According to r²SCAN, NaAl4W3Re4O27 (space group Pc) has a plasma energy (minimum over polarisation directions) of 0.00 eV, a ratio of the second-largest to the largest principal plasma energy of 0.98, an α$_{sol}$ (flat surface) of 47 %, a luminous transmittance in daylight (10 nm film) of 97 %, a −ε′/ε″ (633 nm) of 0.00 and a reflectance R at λ = 633 nm of 24 %.
According to HSE, interstitial O in amorphous In2O3 (mean over sites) (remark: this method missed its lab check; a learned potential made the glass; often inside a band) has a vertical CTL (+1 → 0) vs. VBM of 2.59 eV and a vertical charge transition level below the CBM, charge +1 to 0 of -0.47 eV.
At the r²SCAN level, RbCaCuF6 (space group Imma) shows an energy above hull (E$_{hull}$) of 19 meV atom⁻¹, an atomisation energy per atom of 4.20 eV/atom and a density of 3.68 g/cm^3.
At the r²SCAN+rVV10 level, a-Hf$_{0.77}$Si$_{0.09}$Zr$_{0.09}$Ta$_{0.05}$O$_{2.025}$ (remark: a learned potential made the glass) shows a harmonic c$_V$ at 100 K of 0.122 J g⁻¹ K⁻¹, a harmonic c$_V$ at 150 K of 0.182 J g⁻¹ K⁻¹, a harmonic c$_V$ at 200 K of 0.230 J g⁻¹ K⁻¹, a harmonic c$_V$ at 250 K of 0.267 J g⁻¹ K⁻¹, a harmonic c$_V$ at 300 K of 0.294 J g⁻¹ K⁻¹ and a harmonic c$_V$ at 400 K of 0.330 J g⁻¹ K⁻¹.
At the DD-RSH-CAM level, a $\mathrm{Cd_{Ag}}$ center in thenardite-type silver sulphate (remark: further charges may be stable) shows a (+1/-1) defect level above the top of the valence band of 4.50 eV and a (+1/-1) defect level below the bottom of the conduction band of 0.55 eV.
At the a dielectric-dependent hybrid + spin-orbit coupling level, the β-Ga$_{1.25}$Al$_{0.75}$O$_3$–β-AlGaO$_3$ heterointerface grown on β-Ga$_2$O$_3$(001) (remark: this method failed a lab check: barrier for holes) shows a valence band offset (β-Ga1.25Al0.75O3 relative to β-AlGaO3) of 0.069 eV.
At the r²SCAN level, Na$_2$GeS$_3$ (space group P2$_1$/c) shows a vertical energy gap from the conduction band edge to the next band up of 0.38 eV, a smallest separation ΔE$_{min}$ to the next band for near-edge hole states of 0.05 eV, a smallest principal effective mass of holes of 0.47 m_e, a largest principal effective mass of holes of 4.21 m_e, a depth of the highest opposite-spin valence state below the valence band maximum of 0.00 eV and a splitting between the top two valence bands at the VBM of 0.29 eV.
According to r²SCAN, KYCu$_2$O$_4$ (space group P4/mmm) has an energy above hull (E$_{hull}$) of 6 meV atom⁻¹, an atomisation energy per atom of 4.91 eV/atom and a density of 5.09 g/cm^3.
According to r²SCAN+rVV10 with HSE06 band edges, a cubic ThN (100) contact to hexagonal BN (0001) (remark: this method failed a lab check: a barrier's change between two metals on one substrate) has an n-type Schottky barrier of 0.771 eV and a p-type Schottky barrier of 4.75 eV.
According to HSE, perovskite KTO has a volume of 12.7 Å³ per atom. In the lab, it shows a volume of 12.69 Å³/atom (298 K, diffraction).
According to r²SCAN with HSE06 band edges, Sc on Mg's site in MgCN2 (space group R-3m) (remark: further charges may be stable) has a zero-phonon energy for hole capture at a centre of charge -1 of 3.69 eV, a reorganisation energy λ for hole capture by a centre of charge -1 of 1.66 eV, an average phonon energy for hole capture in charge state -1 of 88 meV, a lower-bound Huang-Rhys factor for capture of a hole by the defect with charge -1 of 18.9, a classical barrier for nonradiative hole capture in charge state -1 of 0.62 eV and a vertical emission energy for radiative hole capture by the -1 state of 2.03 eV.
At the HSE level, BaNdAgS$_3$ (space group Cmcm) (remark: 4f levels left out) shows a calculated minimum direct band gap of 2.71 eV.
According to r²SCAN+rVV10, a-Ti$_{0.63}$La$_{0.37}$O$_{1.815}$ (remark: a learned potential made the glass) has a Cahill-Watson-Pohl minimum thermal conductivity at T = 300 K of 0.96 W/m-K, a high-temperature amorphous limit of thermal conductivity (Cahill–Pohl) of 1.1 W/m-K, a longitudinal sound velocity of 5.40 km/s and a transverse sound velocity of 2.75 km/s.
According to r²SCAN+SOC, MoB (space group I41/amd) (at 6 GPa) has a volume of 10.1 Å³ per atom. Experimentally, MoB (I41/amd) at ambient pressure has a volume of 10.23 Å³/atom (diffraction).
According to r²SCAN+U, bixbyite-type chromium(III) oxide has an energy above hull (E$_{hull}$) of 65 meV atom⁻¹ and a density of 5.03 g/cm^3. Experiment gives Cr2O3 (R-3c) a density of 5.21 g/cm³ (specific gravity).
At the r²SCAN level, La2BiO5 (space group C2) shows a volume of 16.9 Å³ per atom.